| formula | space group | case | lab value | functional | mean atomic volume [Å^3/atom] |
|---|---|---|---|---|---|
| Sr(N₃)₂ (strontium azide) | I422 | - | - | r²SCAN | 15 |
| FeRh₂As (iron rhodium arsenide) | I4/mmm | - | - | r²SCAN | 14 |
| Ni₃P (trinickel phosphide) | P6₃22 | - | Ni3P (I-4): volume = 10.98 Å³/atom (diffraction) | PBEsol | 12 |
| white tin (tin) | - | (001) in-plane biaxial strain of -2.4% | unstrained Sn (I41/amd): volume = 27.05 Å³/atom (diffraction) | PET-OMAD-S (machine-learned potential) | 26 |
| OsOF₅ (osmium oxypentafluoride) | Pnma | - | volume = 14.82 Å³/atom (diffraction) | r2SCAN+rVV10 | 13 |
| GeNb2O6 | Cc | - | - | r²SCAN | 13 |
| Cs3Bi2Br9 | P-3m1 | - | volume = 38.79 Å³/atom (diffraction) | PET-MAD-S 1.6 (machine-learned potential) | 40 |
| alpha-nickel monosulfide | P6₃/mmc | - | volume = 13.71 Å³/atom (300 K, diffraction) | PBEsol | 13 |
| Heusler TiCu2In | Fm-3m | - | volume = 15.05 Å³/atom (diffraction) | LDA | 14 |
| Sc₃ZnN (scandium zinc nitride) | Pm-3m | - | - | r²SCAN | 17 |
| GeSi₃ | Fmm2 | uniaxially strained by +1% along [100] | - | r²SCAN | 22 |
| B1 lutetium monosulfide | - | - | volume = 19.12 Å³/atom (diffraction) | PET-OMAD-S (machine-learned potential) | 19 |
| Ti₄VS₅ (titanium vanadium sulfide) | P-6m2 | spin polarisation off | - | r²SCAN | 14 |
| Na₂PbSn intermetallic | R3m | - | - | r2SCAN+rVV10 | 31 |
| MgPbSe₂ (magnesium lead selenide) | R-3m | - | - | PBE | 26 |
| Bi₂Pd₂Te₅ (bismuth palladium telluride) | P-3m1 | - | - | r²SCAN | 27 |